DFT results

* PPd<sub>2</sub>Th<sub>2</sub> (space group I4/mmm, no. 139): r²SCAN+rVV10 ρ 10.42 g/cm^3, formation energy ΔE<sub>cp</sub> relative to the most competing phases 25 meV/atom, crystal binding energy relative to isolated atoms 6.24 eV per atom, DOS(E<sub>F</sub>) 0.44 per eV per atom
* IrRhPt2 (space group P3m1): LDA theoretical energy gap 0.0 eV
* CdHg<sub>4</sub>Mg<sub>4</sub>Na<sub>2</sub> (space group Ibam, no. 72): r2SCAN magnetization M 0.0 μB/atom
* AlCuRu<sub>2</sub> (space group Pmm2, no. 25): r2SCAN lowest zone-centre optic mode frequency (negative when imaginary) 92.56 cm⁻¹
* Sr2Sn (space group Pnma): mBJ theoretical TB-mBJ bandgap 0.56 eV
* Au<sub>2</sub>Ba (space group P6/mmm, no. 191): r²SCAN+rVV10 V/N 28 Å³ per atom; vs experimental value: volume = 27.44 Å³/atom (diffraction)
* CoGeZn (space group Pnma, no. 62): r2SCAN V/N 14 Å³ per atom
* D022 Ni<sub>3</sub>Ta (space group I4/mmm, no. 139): PBEsol ρλ figure of merit for basal-plane transport 12.30 10⁻¹⁶ Ω m², ρλ figure of merit for c-axis transport 15.72 10⁻¹⁶ Ω m²
* Rb2CdHfO4 (space group P2/m): DD-r²SCANH with spin-orbit coupling DD-r²SCANH E<sub>g</sub>(min. direct) − E<sub>g</sub>(fundamental) 0.53 eV
* NaMn7O12 (space group Im-3), double counting: following, kelvin: 600: PBEsol+DMFT at 600 K, paramagnetic DMFT spectral gap in the paramagnetic state 0.0 eV, largest long-lived local moment along one axis in paramagnetic DMFT 3.9 Bohr magnetons, largest DMFT instantaneous on-site magnetic moment (z component) 4.03 Bohr magnetons
* KNa2Li2Bi4 (space group Cm): r²SCAN+rVV10 width of the hyperbolic energy window 0.59 eV, chroma in the L*a*b* color space 4, L* 68, a* (+ red, − green) 3, CIELAB b* 3, lowest principal plasma energy 1.00 eV
* CrF<sub>5</sub>K<sub>2</sub> (space group P4/mmm, no. 123): r²SCAN+U+rVV10 heat of formation -3.1 eV per atom
* Co<sub>2</sub>LuNi<sub>2</sub>Sc (space group Imm2, no. 44), (101) slab: RPBE energy of nitrogen adsorption with the revised Perdew–Burke–Ernzerhof (RPBE) functional -1.05 eV
* Ga<sub>4</sub>NiY (space group Cmcm, no. 63): r2SCAN V/N 17 Å³ per atom
* L12 YAl3 (space group Pm-3m): PET-MAD-S 1.6 (machine-learned potential) longitudinal wave speed c<sub>L</sub> in a polycrystal 6.360 km/s, transverse elastic wave velocity in the polycrystal 4.018 km/s, elastic-constant Debye temperature T<sub>D</sub> 491.6 K
* zircon-type ScAsO4 (space group I41/amd): an optimally tuned hybrid (PBE-based, with a spin-orbit correction) theoretical E<sub>g</sub>^dir − E<sub>g</sub> (optimally tuned hybrid) 0.00 eV
* epsilon-HfH2 (space group I4/mmm), neutral H vacancy, 48-atom cell: optB86b-vdW density of electronic states g(E) within roughly 0.4 eV on either side of the Fermi level 0.209 states/eV per atom
* MgSe<sub>2</sub>TeZn<sub>2</sub> (space group P3m1, no. 156), lattice parameters set to CdZn<sub>2</sub>Se<sub>2</sub>Te values: PBE+D3(BJ) m<sub>h</sub>* (harmonic average over directions) 0.245 m_e
* AlO<sub>6</sub>SbSr<sub>2</sub> (space group Fm-3m, no. 225): AFQMC on the volume (against r²SCAN) ΔV/V (AFQMC − DFT) -0.2 %
* BrFNa<sub>2</sub> (space group P4/mmm, no. 123): r2SCAN (remark: doubtful: it includes the strain energy of another functional's geometry) excess enthalpy over a mechanical mixture of Fm-3m NaF and Fm-3m NaBr 228.2 meV/atom
* Hf4Cr3Al5 (space group P-6m2): r2SCAN ρ 8.35 g/cm^3, formation energy ΔE<sub>cp</sub> relative to the most competing phases 66 meV/atom, crystal binding energy relative to isolated atoms 4.78 eV per atom, DOS(E<sub>F</sub>) 0.60 per eV per atom
* Ca2Ge2ICl5 (space group R-3m): r²SCAN+rVV10 V/N 29 Å³ per atom
* EuSiO3 (space group Cmc21): r2SCAN (remark: the magnetic order is undecided) magnetization M 1.4 μB/atom
* ZrTi2N3 (space group I4/mmm): optB88-vdW theoretical energy gap 0.0 eV